In experiments on NaMnO2 (C2/m), the ordered moment is 2.92 μB (for Mn). We ran r2SCAN+U on NaMnO2 (I-42d) and found that its largest atomic moment is 3.15 μB, its magnetisation is 0.00 T and its lead of parallel spins over the best other order is -43.6 meV per magnetic atom.
We ran r2SCAN on MnAgAu (Pnma) and found that its largest atomic moment is 4.14 μB, its magnetisation is 0.98 T, its size of the spin polarisation at Fermi level is 19 % and its lead of parallel spins over the best other order is 29 meV per magnetic atom.
We ran r2SCAN+U on KNiCl3 (Pm-3m) and found that its largest atomic moment is 1.64 μB, its magnetisation is 0.00 T and its lead of parallel spins over the best other order is -139 meV per magnetic atom.
We ran r2SCAN+rVV10 on copper(II) gallate (I4_1/amd, tetragonal) and found that its largest atomic moment is 0.69 μB, its magnetisation is 0.00 T and its lead of parallel spins over the best other order is -4 meV per magnetic atom.
We ran r2SCAN+rVV10 on SrCuO2 (Cmcm, orthorhombic) and found that its largest atomic moment is 0.50 μB, its magnetisation is 0.00 T and its lead of parallel spins over the best other order is -87 meV per magnetic atom.
When ZnMn3O4 (P-43m, cubic) is calculated with r2SCAN+U, the largest atomic moment is 4.02 μB, the magnetisation is 0.00 T and the lead of parallel spins over the best other order is -131 meV per magnetic atom.
When vanadium antimonide (Cmcm, orthorhombic) is calculated with PBE, the largest atomic moment is 1.80 μB, the magnetisation is 0.00 T and the size of the spin polarisation at Fermi level is 0.0 %.
When Ba4Gd4Th12As19 (R3m, rhombohedral) is calculated with r2SCAN+rVV10 (remark: the magnetic order is undecided), the largest atomic moment is 7.06 μB, the magnetisation is 0.15 T, the size of the spin polarisation at Fermi level is 0.0 % and the lead of parallel spins over the best other order is -2 meV per magnetic atom.
Experiment gives Co3Pt (P63/mmc) a saturation magnetisation of 1.38 T (hexagonal, 298 K). When D019 Co3Pt (P63/mmc) is calculated with r2SCAN, the largest atomic moment is 2.04 μB, the magnetisation is 1.47 T, the size of the spin polarisation at Fermi level is 43 % and the lead of parallel spins over the best other order is 98 meV per magnetic atom.
When Eu(OH)2Br (P2_1/m, monoclinic) is calculated with r2SCAN+rVV10 (remark: the magnetic order is undecided), the largest atomic moment is 6.02 μB, the magnetisation is 0.91 T, the size of the spin polarisation at Fermi level is 74 % and the lead of parallel spins over the best other order is 0.0 meV per magnetic atom.
When LiYCu2O4 (P4/mmm, tetragonal) is calculated with r2SCAN, the largest atomic moment is 0.48 μB, the magnetisation is 0.00 T and the lead of parallel spins over the best other order is -42 meV per magnetic atom.
We ran r2SCAN on NbCo2Zn (I4/mmm) and found that its largest atomic moment is 1.37 μB, its magnetisation is 0.00 T, its size of the spin polarisation at Fermi level is 0.0 % and its lead of parallel spins over the best other order is -95 meV per magnetic atom.
When Li2Ni3RuO8 (Pm, monoclinic) is calculated with r2SCAN+U, the largest atomic moment is 1.40 μB, the magnetisation is 0.00 T, the size of the spin polarisation at Fermi level is 0.0 % and the lead of parallel spins over the best other order is -24 meV per magnetic atom.
We ran r2SCAN on Ti6ZnGa (Fm-3m, cubic) and found that its largest atomic moment is 0.57 μB, its magnetisation is 0.00 T, its size of the spin polarisation at Fermi level is 0.0 % and its lead of parallel spins over the best other order is -13 meV per magnetic atom.
When MnRuAl (P4mm, tetragonal) is calculated with r2SCAN, the largest atomic moment is 3.53 μB, the magnetisation is 0.02 T, the size of the spin polarisation at Fermi level is 30 % and the lead of parallel spins over the best other order is -126 meV per magnetic atom.
When PbMoCl6 (C2) is calculated with r2SCAN+U+rVV10, the largest atomic moment is 1.90 μB, the magnetisation is 0.11 T and the lead of parallel spins over the best other order is 2 meV per magnetic atom.
We ran r2SCAN+U on Ba2CoFe2O7 (P-42_1m, tetragonal) and found that its largest atomic moment is 3.58 μB, its magnetisation is 0.30 T and its lead of parallel spins over the best other order is -274 meV per magnetic atom.
When BaPd8P (Fm-3m, cubic) is calculated with r2SCAN (remark: the magnetic order is undecided), the largest atomic moment is 0.07 μB, the magnetisation is 0.03 T, the size of the spin polarisation at Fermi level is 28 % and the lead of parallel spins over the best other order is 0.0 meV per magnetic atom.
We ran r2SCAN+U+rVV10 on FeNbI6 (P1) (remark: the magnetic order is undecided) and found that its largest atomic moment is 3.59 μB, its magnetisation is 0.00 T and its lead of parallel spins over the best other order is -1 meV per magnetic atom.
We ran r2SCAN+U on Li3MnFe4O8 (P1, triclinic) and found that its largest atomic moment is 3.87 μB, its magnetisation is 0.25 T and its lead of parallel spins over the best other order is -199 meV per magnetic atom.
We ran r2SCAN on barium gadolinium niobate double perovskite (I4/m, tetragonal) (remark: the magnetic order is undecided) and found that its largest atomic moment is 6.84 μB, its magnetisation is 0.53 T and its lead of parallel spins over the best other order is 0.0 meV per magnetic atom.
We ran r2SCAN on MnFeCo3 (R3m, rhombohedral) and found that its largest atomic moment is 3.35 μB, its magnetisation is 2.37 T, its size of the spin polarisation at Fermi level is 44 % and its lead of parallel spins over the best other order is 177 meV per magnetic atom.
We ran r2SCAN on Ba2CrTaO6 (R3m, rhombohedral) and found that its largest atomic moment is 2.28 μB, its magnetisation is 0.00 T and its lead of parallel spins over the best other order is -116 meV per magnetic atom.
When Ti2Ta3 (R-3m, rhombohedral) is calculated with r2SCAN+rVV10, the largest atomic moment is 0.61 μB, the magnetisation is 0.00 T, the size of the spin polarisation at Fermi level is 0.0 % and the lead of parallel spins over the best other order is -4 meV per magnetic atom.